First-principles data

Formula & Space group & Case & Method & Remark & Result & experiment \\
\hline
chalcopyrite AgGaTe$_2$ (101) grown on orthorhombic Sb$_2$S$_3$ (100) & - & - & r2SCAN+rVV10 & - & work of separation 0.198 J m-2; shortest interfacial contact distance 2.60 Å; interface dipole potential step ΔV 0.133 eV & - \\
Cu$_8$Au$_2$Si & C2/m, No. 12 & - & r²SCAN & - & mean ε2 over 800–2500 nm (interband only, no Drude term) 39 & - \\
SrCa$_{11}$ & P4/mmm, No. 123 & - & r²SCAN & - & ratio of bulk to shear moduli (K/G) 2.01; longitudinal sound velocity 4.16 km/s; shear sound velocity 2.28 km/s; Debye-averaged speed of sound 2.54 km/s; Θ$_D$ 214 K; minimum lattice thermal conductivity 0.39 W m-1 K-1 & - \\
R-3m PtTe(0001) on P63mc CdBr2(0001) & - & - & r2SCAN+rVV10 & - & shortest interfacial contact distance 3.87 Å; interface dipole potential step ΔV 0.124 eV & - \\
delafossite CuScO2 & R-3m & - & r²SCAN & - & thermal expansion coefficient along the a axis at room temperature 6.2 ×10⁻⁶ K⁻¹; α$_b$ (300 K) 6.2 ×10⁻⁶ K⁻¹; linear thermal expansion coefficient along the c axis at room temperature -0.8 ×10⁻⁶ K⁻¹ & - \\
HgI$_2$/PtSTe bilayer & - & - & HSE06 with r2SCAN's spin-orbit shift & - & theoretical E$_g$(PtSTe) 1.23 eV; theoretical E$_g$(HgI$_2$) 2.56 eV & - \\
hexagonal GaN (11-20) grown on Ruddlesden-Popper Ca$_3$Ti$_2$O$_7$ (100) & - & - & r2SCAN+rVV10 & - & work of separation 2.39 J m-2; shortest interfacial contact distance 2.00 Å; interface dipole potential step ΔV 3.47 eV & - \\
PbY$_2$O$_4$ & Fd-3m, No. 227 & - & r²SCAN & - & energy separation ΔE to the next valence band 0.00 eV & - \\
BaMoSe$_3$ & P6$_3$/mmc, No. 194 & at 3 GPa & MS1 & - & atomic volume 25 A^3/atom & - \\
TiAl2 & Cmmm & - & MS-PBEl & - & atomic volume 16 A^3/atom & volume 16.09 Å³/atom (diffraction) \\
Zn$_4$TeSe$_3$ & R3m, No. 160 & vacancy on the Te sublattice & DD-RSH-CAM & - & transition level (2+/0) above E$_v$ 0.32 eV; transition level (2+/0) below E$_c$ 1.68 eV; transition level (0/2−) above E$_v$ 1.88 eV; transition level (0/2−) below E$_c$ 0.13 eV & - \\
Li3BN2 & I41/amd & - & r²SCAN & - & formation energy per atom -1.0 eV per atom & Li3BN2 (phase not stated): formation enthalpy -534.5 kJ/mol, or -0.9233 eV/atom (298 K, oxide melt solution calorimetry) \\
a-HfO$_2$ with a La$_3$Ti metal gate & - & - & r²SCAN & a learned potential made the glass & workfunction of the detached gate metal 2.74 eV & - \\
Ga$_{34}$Ge$_3$S$_{35}$ & Cm, No. 8 & - & HSE06+D3 & - & theoretical SOC-corrected band gap 1.43 eV; mass density 4.05 g/cm³; E$_{compound}$ − E$_{competing}$ phases 56 meV/atom & - \\
RbRh2BiSb & I4mm & - & r2SCAN+rVV10 & - & occupation n_6p per Bi atom 3.4; centroid of the occupied Bi 6p PDOS (E$_F$ = 0) -3.35 eV; occupation n_5s per Sb atom 1.6; centroid of the occupied Sb 5s PDOS (E$_F$ = 0) -10.05 eV; occupation n_5p per Sb atom 3.5; centroid of the occupied Sb 5p PDOS (E$_F$ = 0) -3.58 eV & - \\
Ta$_5$Fe (101) & P4/mmm, No. 123 & 6.0 Å film & HSE06 & doubtful: it includes the strain energy of another functional's geometry & E$_{surf}$ 2.9 J m-2 & - \\
Ag (001) in contact with Pt$_2$Si (112) (ThH2 structure) & - & - & r2SCAN+rVV10 & - & work of separation 2.38 J m-2; work of adhesion (lesser of the work of separation and twice the metal surface energy) 2.38 J m-2; Young's contact angle 33 °; interfacial distance 2.23 Å & - \\
AuRhO$_2$ & P6$_3$/mmc, No. 194 & - & r²SCAN & - & vibrational free energy at 50 K 65 meV/atom; vibrational free energy at 100 K 63 meV/atom; vibrational free energy at 200 K 52 meV/atom; vibrational free energy at 298 K 33 meV/atom; vibrational free energy at 600 K -60 meV/atom; vibrational free energy at 1000 K -239 meV/atom & - \\
VMn2Fe & F-43m & - & r²SCAN & - & reflectivity at 450 nm 50 %; reflectivity at 550 nm 49 %; reflectivity at 633 nm 50 %; reflectivity at 650 nm 49 % & - \\
AuBrF$_6$ & P2$_1$, No. 4 & - & r2SCAN+rVV10 and r2SCAN & - & electron–LO-phonon coupling constant α$_e$ 6.77; dimensionless Fröhlich hole–phonon coupling constant 5.85; effective longitudinal optical phonon frequency 38 meV & - \\
Sr$_2$Ga$_2$Ge & C2/m, No. 12 & - & r²SCAN & - & bulk resistivity times mean free path along the axis where the product is largest 170 ×10⁻¹⁶ Ω m² & - \\
MgMn$_2$(PO$_4$)$_2$ & P-1, No. 2 & - & r2SCAN+U & - & Néel temperature T$_N$ 12 K; mean-field ordering temperature 20 K; Weiss temperature θ$_W$ -9.2 K; bandwidth of spin-wave excitations 2.7 meV; highest magnon speed 1.0 km/s; lowest spin-wave speed c$_{min}$ 0.41 km/s & - \\
Ba$_3$SiSe$_5$ & Pnma, No. 62 & - & r2SCAN+rVV10 & - & formation energy per atom -1.9 eV per atom & - \\
Tl$_3$Nd$_2$NpS$_6$ & C2/m, No. 12 & - & r2SCAN+rVV10 & - & separation of the two highest valence bands in the VBM spin channel 0.00 eV & - \\